Calculated properties

Experiment gives MgKF3 (Pm-3m) a static permittivity of 5.39 (single crystal, infrared reflectivity at room temperature). According to HSE06 hybrid DFT, cubic perovskite MgKF3 has a low-frequency dielectric constant of 6.6.
At the DFT (PBEsol) level, Al6TiTa (No. 65) shows a mean nearest-neighbour (NN) distance of tantalum for a coordination number of 12 of 2.813 Å.
At the G0W0 from r²SCAN level, SeS2 (No. 164) (start: r²SCAN) shows a minimum direct band gap Eg (G0W0 on r2SCAN) of 1.08 eV and a minimum direct gap minus fundamental gap from G0W0 on top of r2SCAN of 0.25 eV.
According to MACE-MPA-0 (machine-learned potential), BiRu3Hf3As2 (No. 143) (+3% (0001) biaxial strain) has a strain energy Es of 17.27 meV per atom and a direction-averaged in-plane stress σip (positive for tension) of 4.729 GPa.